Simulation summary

* B35 iron germanide: r2SCAN meta-GGA (remark: the magnetic order is undecided) largest atomic moment 2.34 μB, magnetisation 0.00 T, size of the spin polarisation at Fermi level 0.00 %, lead of parallel spins over the best other order -0.7 meV per magnetic atom; vs expt.: ordered moment = 1.67 μB (hexagonal, for Fe, 4.2 K); FeGe (P213): net moment = 0.5 μB/atom (on a bulk sample)
* tetragonal Sr₃Co₈Si₄ [I4/mmm, #139]: r2SCAN meta-GGA largest atomic moment 1.89 μB, magnetisation 0.00 T, size of the spin polarisation at Fermi level 0.00 %, lead of parallel spins over the best other order -8 meV per magnetic atom
* L11 NiCu: r2SCAN meta-GGA (remark: the magnetic order is undecided) largest atomic moment 0.45 μB, magnetisation 0.00 T, size of the spin polarisation at Fermi level 0.00 %, lead of parallel spins over the best other order -3 meV per magnetic atom
* tetragonal BaHf₅Sn₃ [P4/mmm, #123]: r2SCAN meta-GGA (remark: the magnetic order is undecided) largest atomic moment 0.06 μB, magnetisation 0.03 T, size of the spin polarisation at Fermi level 23 %, lead of parallel spins over the best other order 3 meV per magnetic atom
* tetragonal RaNiO₃ [P4mm, #99]: r2SCAN meta-GGA largest atomic moment 1.21 μB, magnetisation 0.37 T
* rhombohedral Lu₅YN₄ [R-3m, #166]: DFT (PBEsol) (remark: the magnetic order is undecided) largest atomic moment 0.33 μB, magnetisation 0.06 T, size of the spin polarisation at Fermi level 5 %, lead of parallel spins over the best other order 0.0 meV per magnetic atom
* rhombohedral MnFeHfN₃ [R3m, #160]: r2SCAN meta-GGA largest atomic moment 3.18 μB, magnetisation 0.00 T, size of the spin polarisation at Fermi level 100 %
* ZnMn2S4 [I41/amd]: HSE06 hybrid DFT (remark: the magnetic order is undecided) largest atomic moment 3.77 μB, magnetisation 0.00 T, lead of parallel spins over the best other order -50 meV per magnetic atom
* Cu3HfO5 [P21]: r2SCAN meta-GGA largest atomic moment 0.59 μB, magnetisation 0.00 T, lead of parallel spins over the best other order -57 meV per magnetic atom
* orthorhombic NdCo₃Ga₂ [Cmmm, #65]: r2SCAN meta-GGA (remark: 4f moments left out) largest atomic moment 1.55 μB, magnetisation 0.00 T, size of the spin polarisation at Fermi level 0.00 %, lead of parallel spins over the best other order -19 meV per magnetic atom
* cubic MnOs [Pm-3m, #221]: r2SCAN meta-GGA (remark: the magnetic order is undecided) largest atomic moment 3.26 μB, magnetisation 1.31 T, size of the spin polarisation at Fermi level 81 %
* rhombohedral Cu₃ZnMnS₅ [R3m, #160]: r2SCAN meta-GGA largest atomic moment 3.95 μB, magnetisation 0.00 T, size of the spin polarisation at Fermi level 0.00 %, lead of parallel spins over the best other order -73 meV per magnetic atom